First-principles data

DFT-PBEsol gives the (11-20) surface of MoZnInF6 (P312) (11.0 Å film) a maximum spin magnetic moment on a single atom of 1.884 μ_B. SOGGA gives manganese(III) chloride (R$\bar{3}$) a maximum spin magnetic moment on a single atom of 3.692 μ_B. vdW-DF-cx gives rhombohedral BiFeO3 (R3c) (+5.4% shear strain between [0001] and [11-20]) a maximum spin magnetic moment on a single atom of 3.696 μ_B. Experiment gives unstrained BiFeO3 (R3c) an ordered moment of 3.75 μB (for Fe). DFT (r2SCAN) predicts that sodium manganese dioxide (P$\bar{1}$) (lattice parameters set to AgMnO$_{2}$ values) has a maximum spin magnetic moment on a single atom of 3.657 μ_B. Experiment gives unstrained NaMnO2 (P-1) an ordered moment of 2.92 μB (for Mn, neutron powder diffraction). PBE+U predicts that Ag$_{6}$NiO$_{4}$ (P6$_{3}$mc) has a maximum spin magnetic moment on a single atom of 1.950 μ_B. DFT-PBEsol gives RbNaMnH$_{6}$ (F$\bar{4}$3m) a maximum spin magnetic moment on a single atom of 3.045 μ_B, an E$_{MCA}$ (positive: easy axis, negative: easy plane) of 0.000 meV/atom, a MAE density (easy axis if positive) of 0.000 MJ/m³ and an atomic orbital magnetic moment (most magnetic element) of 0.001 μ_B. hybrid DFT (HSE06) gives Ca$_{2}$RuBiO$_{6}$ (C2/m) a maximum spin magnetic moment on a single atom of 2.184 μ_B. DFT (r2SCAN) gives the (010) surface of nickel tungstate (P2$_{1}$/c) (film thickness 9.3 Å) a maximum spin magnetic moment on a single atom of 1.670 μ_B. optB86b-vdW+U predicts that Ba2VO4 (I4/mmm) (+2% biaxial strain in the (100) plane) has a maximum spin magnetic moment on a single atom of 0.986 μ_B. hybrid DFT (HSE06) predicts that rutile VO2 (P42/mnm) (-2.4% uniaxial strain along [110]) has a maximum spin magnetic moment on a single atom of 1.028 μ_B. B3LYP predicts that InMnGaBr$_{6}$ (P312) has a maximum spin magnetic moment on a single atom of 4.485 μ_B. HSEsol predicts that Na2VI3F (Immm) has a maximum spin magnetic moment on a single atom of 2.345 μ_B. r²SCANh predicts that ilmenite NiTiO3 (R-3) has a maximum spin magnetic moment on a single atom of 1.699 μ_B. Measurements on it find an ordered moment of 2.25 μB (ilmenite, for Ni). r²SCAN+rVV10 predicts that a sheet of FeCl3 (remark: not the ground state) has a maximum spin magnetic moment on a single atom of 3.994 μ_B. PBEsol+SOC predicts that CuMnO$_{2}$ (P$\bar{1}$) has a maximum spin magnetic moment on a single atom of 3.511 μ_B and a magnitude of the largest atomic orbital magnetic moment of 0.016 μ_B. Experiment gives CuMnO2 (P-1) an ordered moment of 3.03 μB (triclinic low-temperature crednerite (C-1 setting), for Mn, 4 K, neutron powder diffraction). DFT (r2SCAN) gives Mn$_{2}$Hg$_{2}$OF$_{6}$ (Fd$\bar{3}$m) a maximum spin magnetic moment on a single atom of 4.480 μ_B. AK13 predicts that Cs2KCuF6 (Fm-3m) has a maximum spin magnetic moment on a single atom of 1.121 μ_B. r²SCAN+D3(BJ) predicts that AcCuTeO$_{6}$ (P312) has a maximum spin magnetic moment on a single atom of 1.031 μ_B. hybrid DFT (HSE06) predicts that MnPtSe$_{4}$ (C2/m) has a maximum spin magnetic moment on a single atom of 3.817 μ_B. LDA+U predicts that NiZrO$_{3}$ (R$\bar{3}$) has a maximum spin magnetic moment on a single atom of 1.710 μ_B. LDA (VWN) gives KNaMnH$_{6}$ (F$\bar{4}$3m) a maximum spin magnetic moment on a single atom of 2.867 μ_B. optB88-vdW gives FeIr$_{2}$Al$_{3}$ (P4/mmm) a maximum spin magnetic moment on a single atom of 0.000 μ_B. hybrid DFT (HSE06) gives K$_{2}$Pd$_{2}$CoS$_{4}$ (Fmmm) (FM) a maximum spin magnetic moment on a single atom of 1.062 μ_B. DFT-PBEsol predicts that MnBiO$_{4}$ (I4$_{1}$/amd) (moments aligned in the same direction) has a maximum spin magnetic moment on a single atom of 1.675 μ_B.